| formula | space group | system | theory | remark | result | experimental value |
|---|---|---|---|---|---|---|
| Ga2Ir3Hf | P4/mmm, no. 123 | - | r²SCAN | - | asymmetry parameter of the electric field gradient at Hf 0.00; electric field gradient Vzz at Ga -1.07 ×10²¹ V/m²; asymmetry parameter of the electric field gradient at Ga 0.00 | - |
| AgLaO2 | R-3m, no. 166 | - | r²SCAN | - | effective mass of electrons 0.83 m0 | - |
| FeTlNaCl5 | C2/c, no. 15 | - | r2SCAN+U+rVV10 | - | electric field gradient Vzz at Na -2.15 ×10²¹ V/m²; asymmetry parameter of the electric field gradient at Na 0.06; magnitude of the Na quadrupole coupling constant 5.40 MHz; maximum sodium nuclear quadrupole resonance (NQR) frequency 2.70 MHz; electric field gradient Vzz at Tl -22.4 ×10²¹ V/m²; asymmetry parameter of the electric field gradient at Tl 0.44 | - |
| C12H10Cl2N2Zn | P-1, no. 2 | - | r2SCAN+rVV10 | - | electric field gradient Vzz at Zn 3.65 ×10²¹ V/m²; asymmetry parameter of the electric field gradient at Zn 0.04; magnitude of the Zn quadrupole coupling constant 10.8 MHz; maximum zinc nuclear quadrupole resonance (NQR) frequency 3.23 MHz | - |
| CrInMnS4 | Imma, no. 74 | T/K = 600 | r²SCAN | - | κph ∥ a 4.6 W/m·K; lattice thermal conductivity along the b axis 3.8 W/m·K; κL along c 3.9 W/m·K | - |
| Y5SeS4 | C2/m | - | r²SCAN | - | electric field gradient Vzz at Se 1.32 ×10²¹ V/m²; asymmetry parameter of the electric field gradient at Se 0.04 | - |
| GaRhSr(101) | P4/nmm, no. 129 | film thickness 3.7 Å | r²SCAN | - | calculated band gap 0.00 eV | - |
| Ga2CoSc(021) | Cmcm, no. 63 | outermost layer Sc, subsurface Ga | r²SCAN | - | mean in-plane tensile surface stress 1.0 N/m | - |
| AuPtNb6 | Pm-3, no. 200 | - | r²SCAN | - | position of the reflectivity dip 580 nm; dip reflectivity R_dip 63 % | - |
| ordered SnSe0.2S0.8 | C2/m, no. 12 | free holes | HSE06+SOC | - | (S²σ/τ)_max at T = 300 K 13 ×10¹⁰ W/(m K² s); (S²σ/τ)_max at T = 600 K 32 ×10¹⁰ W/(m K² s); (S²σ/τ)_max at T = 900 K 63 ×10¹⁰ W/(m K² s) | - |
| ReOF4 | C2/c | - | r2SCAN+rVV10 | - | occupation n_5d per Re atom 3.9; rhenium 5d band centre (filled states only, valence band top at zero) -6.23 eV; occupation n_2p per O atom 4.3; oxygen 2p band centre (filled states only, valence band top at zero) -5.06 eV; occupation n_2p per F atom 5.5; fluorine 2p band centre (filled states only, valence band top at zero) -5.09 eV | - |
| GaZn2La3 | Cmmm, no. 65 | - | r²SCAN | - | B0 49 GPa | - |
| ZrGeO4 | I-4m2, no. 119 | - | rigid-ion Morse (force field) | doubtful: it relaxed to a cell whose proportions differ from the given one's by over 8% | B0 217 GPa | ZrGeO4 (I41/a): bulk modulus = 238 GPa (high-pressure angle-dispersive powder X-ray diffraction) |
| AgTlTeBr6 | P312, no. 149 | - | r2SCAN+rVV10 | - | avg. Bader vol. (Tl) 32.4 Å3; avg. Bader vol. (Ag) 20.1 Å3; avg. Bader vol. (Te) 20.0 Å3; avg. Bader vol. (Br) 38.3 Å3 | - |
| ordered Ta0.75Nb0.25Zn2 | P3m1, no. 156 | - | r²SCAN | - | ε′(633 nm) -4.5; absorptive part ε2 of the complex permittivity for 633 nm light 20 | - |
| In2Bi2Se5 | P-3m1, no. 164 | - | r2SCAN+rVV10 | - | occupation n_6s per Bi atom 2.0; EF-referenced center of mass of the occupied Bi 6s partial DOS -11.31 eV; occupation n_6p per Bi atom 2.4; occupation n_5s per In atom 1.4; EF-referenced center of mass of the occupied In 5s partial DOS -4.77 eV; occupation n_5p per In atom 1.4 | - |